First-principles data

compound, space group, system, method, remark, result, measured
Ga3O7P, R3m, Al(Ga), r2SCAN with HSE06 band edges, -, ZPL energy for electron capture by the +1 charge state 4.34 eV; structural relaxation energy after a defect of charge +1 captures an electron 1.47 eV; average phonon energy for electron capture in charge state +1 61 meV; lower limit of the Huang-Rhys parameter for electron capture at q = +1 24.1; classical barrier for nonradiative electron capture in the +1 charge state 1.39 eV; vertical emission energy for radiative electron capture by the +1 state 2.87 eV, -
C5A3 (C5A3), -, -, r2SCAN shifted to the HSE06 gap, -, lowest photon energy with direct absorption coefficient α_dir ≥ 1 μm⁻¹ 6.17 eV; calculated absorption threshold measured from the band-gap energy 0.18 eV; lowest photon energy with direct absorption coefficient α_dir ≥ 10 μm⁻¹ 7.19 eV; direct absorption coefficient at 589 nm 0.00 per μm; ideal PCE at 0.5 μm absorber thickness (direct transitions only) 0.0 %, -
Au3RhKC6N6, P312, -, PBEsol, -, density of states within about 0.4 eV of the Fermi energy 0.276 states/eV per atom; DOS spin polarization near E_F 29.65 %; maximum site-projected spin moment 0.417 μ_B, -
Cd2Li2TeO6, C2/m, -, r2SCAN, -, V_zz(Te) 2.34 ×10²¹ V/m²; EFG asymmetry parameter η at the Te site 0.26, -
AuSb4Te7, P-3m1, -, r2SCAN+D4, -, ΔE_f -0.1 eV atom⁻¹, -
Ni2RuMo, I4/mmm, -, TM, -, density of states within about 0.2 eV of the Fermi energy 1.302 states/eV per atom; mean magnitude of the group velocity on the Fermi surface 2.574 10⁵ m/s, -
Rb2Li2CeO4, C2/m, -, r2SCAN, -, shear modulus G 27.5 GPa; E 71.7 GPa; Poisson's ratio ν 0.30; crystal density 4.70 g/cm^3; bulk modulus under hydrostatic loading 58.3 GPa; universal anisotropic index 5.0, -
BaCaSi2, Amm2, -, r2SCAN, -, Ba 5p orbital occupancy per atom 6.0; occupied Ba 5p band centre relative to E_F -13.85 eV; Si 3p orbital occupancy per atom 3.6; occupied Si 3p band centre relative to E_F -2.54 eV, -
C30H30N8O6, P-1, -, r2SCAN+rVV10, -, electron effective mass 9.80 m_0, -
PrTeCl, P4/nmm, -, r2SCAN and r2SCAN+rVV10, -, total (electronic + ionic) dielectric constant 16, -
Ag3BaGe, I4mm, -, r2SCAN, -, CIELAB lightness 79; CIE 1976 a* coordinate 1; b* coordinate in CIELAB colour space -2; C* (CIELAB color) 2, -
glassy SiO2, -, "Gd(Si), site average, E_F = 0 at the VBM, chemical potentials from hcp Gd and elemental Si", r2SCAN, the same calculation in HSE06 failed its lab check; a learned potential made the glass, defect formation energy (q = 0) 2.04 eV; defect formation energy (q = -1) 3.36 eV, -
Ca3In2As4, Pnnm, -, r2SCAN+rVV10, -, energy spacing of the two uppermost valence bands 0.08 eV, -
Yb2CuGe6, Amm2, -, r2SCAN, -, spectral reflectance R(λ) at 450 nm 58 %; spectral reflectance R(λ) at 550 nm 60 %; spectral reflectance R(λ) at 633 nm 65 %; spectral reflectance R(λ) at 650 nm 65 %, -
Pt2GaCrO8, Cmmm, -, r2SCAN, -, spectral reflectance R(λ) at 450 nm 27 %; spectral reflectance R(λ) at 550 nm 23 %; spectral reflectance R(λ) at 633 nm 21 %; spectral reflectance R(λ) at 650 nm 21 %, -
YCo3B2, P6/mmm, at 15 GPa, r2SCAN, -, mean atomic volume 10 Å³/atom, YCo3B2 (P6/mmm) at ambient pressure: volume 11.11 Å³/atom (diffraction)